Simulation summary

| crystal | space group | system | theory | remark | result | experiment |
|---|---|---|---|---|---|---|
| YIrAl | Pnma | - | r2SCAN | - | mass density 8.93 g/cc; cohesive energy E_c 5.96 eV atom⁻¹; density of states at the Fermi energy 0.55 per eV per atom | - |
| Li4SrN2 | I41/amd | - | r2SCAN | - | magnetic moment 0.0 μ_B/atom | - |
| Mn3P2 (trimanganese diphosphide) | P42/nmc | - | r2SCAN | - | mass density 4.12 g/cc; cohesive energy E_c 3.82 eV atom⁻¹ | Mn3P2 (phase not stated): density 5.12 g/cm³ (291 K) |
| fcc platinum | - | external pressure of 10 GPa | PBEsol | - | C44 98.39 GPa; Poisson's ratio from the Hill-averaged bulk and shear moduli 0.391; longitudinal wave velocity of the polycrystalline aggregate 4.499 km s⁻¹; transverse wave speed c_T in a polycrystalline solid 1.905 km s⁻¹; Debye temperature from elastic wave velocities 262.6 K | Pt (Fm-3m) at ambient pressure: longitudinal speed of sound 3.96 km/s (polycrystal, 293 K), transverse speed of sound 1730 m/s, or 1.73 km/s (293 K), Debye temperature 240 K (low-temperature value); Pt (fcc, Fm-3m) at ambient pressure: C44 76.5 GPa, Poisson's ratio 0.39 (293 K) |
| MgTa2(BO3)4 | P-1 | - | HSE06, on the structure from r2SCAN | - | optical dielectric constant ε_∞ calculated with HSE06 3.33 | - |
| MnNiC2O6 | R-3 | - | PET-OMat-S (machine-learned potential) | - | lowest Γ-point phonon frequency excluding acoustic modes (imaginary reported as negative) 174.4 cm⁻¹ | - |
| LiPtAl2 | Fm-3m | - | LDA | without LO-TO splitting | maximum zone-center phonon frequency (no LO-TO splitting) 432 cm⁻¹ | - |
| TlCuSe | P4/nmm | - | HSE06 | - | calculated electronic band gap 0.8 eV | TlCuSe (P4/nmm): band gap 0.56 eV (polycrystal, doped, Arrhenius fit of Hall carrier density) |
| Y2HfTiO7 | Cm | - | PBE | - | lowest Γ-point phonon frequency excluding acoustic modes (imaginary reported as negative) 32.61 cm⁻¹ | - |
| Li3Ti2O5 | C2/m | - | r2SCAN | - | mass density 3.70 g/cc; energy relative to the most stable decomposition products 1 meV atom⁻¹; cohesive energy E_c 5.70 eV atom⁻¹ | - |
| SiO2 (silicon dioxide) | I4/m | - | r2SCAN | - | optical dielectric constant 2.15 | SiO2 (amorphous): electronic permittivity 2.25 |
| LiBaI3 | Cmcm | temperature: 300 | self-consistent phonons (a learned potential corrected by PBEsol, on DFT's structure as the potential relaxed it when warm) | - | static ω_min in the superlattice (300 K, SCPH, PBEsol-corrected MLIP) 18 cm⁻¹; static SCPH frequency of the lowest cell-doubling mode at 300 K with a PBEsol-corrected potential 22 cm⁻¹; static frequency ω of the lowest-lying q = 0 optical phonon at T = 300 K by SCPH on a PBEsol-corrected potential 39 cm⁻¹; V(300 K) from SCPH with a PBEsol-corrected MLIP 35.87 A^3/atom; vibrational free energy at 300 K (SCPH, PBEsol-corrected ML potential) -74.4 meV atom⁻¹ | - |